At the optB88-vdW level, Tl2Cu2SnS4 (Ibam) shows a cell volume per atom of 23.3 Å^3/atom. Measurements on it find a volume of 22.58 Å³/atom (175 K, diffraction).
According to GGA-PBEsol, Mn5SeTe4 (I-4m2) (spins ferromagnetic) has a cell volume per atom of 29.0 Å^3/atom.
At the r²SCAN level, Ca2Pt3CuGa4 (P-4m2, no. 115) shows a cell volume per atom of 18.5 Å^3/atom.
At the HSEsol level, Mg11InSe8S4 (P1, no. 1) shows a cell volume per atom of 25.0 Å^3/atom.
According to optB88-vdW, SrP (Immm, no. 71) has a cell volume per atom of 30.3 Å^3/atom. As measured, SrP (P-62m) has a volume of 28.14 Å³/atom (diffraction).
At the r²SCAN level, CaYO2(O2) (Cm) shows a cell volume per atom of 13.9 Å^3/atom.
According to r²SCAN, Nb2Pt (P4/nmm, no. 129) has a cell volume per atom of 17.2 Å^3/atom.
At the r²SCAN level, HfZrPt2AlBi (I-4) (+2% uniaxial strain along [001]) shows a cell volume per atom of 21.4 Å^3/atom.
According to r²SCAN, NiPt2Cu (I4/mmm) has a cell volume per atom of 13.3 Å^3/atom.
At the r²SCAN level, Pt5Al3 (Pbam, no. 55) shows a cell volume per atom of 14.5 Å^3/atom.
According to r2SCAN+U, orthorhombic ErCoO3 has a cell volume per atom of 10.0 Å^3/atom. Experiment gives it a volume of 10.20 Å³/atom (diffraction).
According to r²SCAN, HoCuAl (P-62m) has a cell volume per atom of 18.6 Å^3/atom.
According to SCAN, Y2Ga (I4/mmm, no. 139) has a cell volume per atom of 26.3 Å^3/atom.
At the HSE level, Co2PtAl3 (P4/mmm, no. 123) shows a cell volume per atom of 12.2 Å^3/atom.
At the r2SCAN+rVV10 level, PbPuBr6 (C2/m, no. 12) shows a cell volume per atom of 35.3 Å^3/atom.
According to r²SCAN, Tb4YN3 (R3m, no. 160) has a cell volume per atom of 19.5 Å^3/atom.